First-principles data

When CaBi2 (space group Cmcm, No. 63) is calculated with rVV10, the sound velocity, longitudinal is 2.78 km/s, the transverse acoustic velocity is 1.45 km/s and the Debye temperature is 150 K. When it is measured, the Debye temperature is 157 K (orthorhombic ZrSi2 type, single crystal, calorimetric, low-temperature specific heat in 500 Oe). When cubic LuH2 is calculated with BEEF-vdW, the sound velocity, longitudinal is 4.26 km/s, the transverse acoustic velocity is 2.52 km/s and the Debye temperature is 375 K. In the lab, it shows a Debye temperature of 361 K.